Computed values

β-cadmium diphosphide in P43212, #96 by HSE06, with r2SCAN's spin-orbit correction => computed absorber band gap in the cell 2.13 eV; vs observed: band gap 2.02 eV (single crystal, 293 K)